Computed values

- C2HgN2S2 [Cmce, No. 64]: r2SCAN+D3(BJ) volume 19.0 Å³ per atom; vs experiment: C2HgN2S2 (C2/m): volume = 20.12 Å³/atom (diffraction)
- monoclinic tungstia [P21/c, No. 14]: HSE (remark: doubtful) volume 13.8 Å³ per atom; vs experiment: volume = 13.22 Å³/atom (diffraction)
- Ca3La2N4 [C2/m, No. 12]: r²SCAN volume 19.1 Å³ per atom
- KNi2P2 [C2/m, No. 12]: r²SCAN volume 18.9 Å³ per atom
- Mg3BN3 (magnesium boronitride) [P4/mmm, No. 123], +1% biaxial strain in the (001) plane: DFT-LDA volume 10.5 Å³ per atom; vs experiment: unstrained Mg3BN3 (P63/mmc): volume = 12.46 Å³/atom (diffraction)
- Ta6Fe5Rh [Immm, No. 71]: r²SCAN volume 14.7 Å³ per atom
- HgCd4SSe4 [R3m, No. 160]: r²SCAN volume 28.3 Å³ per atom
- perovskite YTiO3 [Pnma]: r²SCAN volume 11.5 Å³ per atom; vs experiment: volume = 11.55 Å³/atom (293 K, diffraction)
- C7H5MnNO5 [P21/c, No. 14]: r2SCAN+rVV10 volume 9.7 Å³ per atom
- BaZnO2 [P3121]: r2SCAN0 volume 16.6 Å³ per atom; vs experiment: volume = 17.00 Å³/atom (diffraction)
- cubic potassium metatantalate: r²SCAN volume 12.7 Å³ per atom; vs experiment: volume = 12.69 Å³/atom (298 K, diffraction)
- ZnGeP2 [Pmm2]: GGA-PBEsol volume 19.7 Å³ per atom; vs experiment: ZnGeP2 (I-42d): volume = 20.05 Å³/atom (diffraction)
- Y2TiPt2In3 [Amm2]: r²SCAN volume 21.6 Å³ per atom
- Mn5Si3-type Zr5Si3 [P63/mcm, No. 193]: rev-vdW-DF2 volume 19.1 Å³ per atom; vs experiment: volume = 18.71 Å³/atom (diffraction)
- LiBeB14 [Imma, No. 74]: r²SCAN volume 7.4 Å³ per atom
- Mg3ScN3 [I4132, No. 214]: r²SCAN volume 12.7 Å³ per atom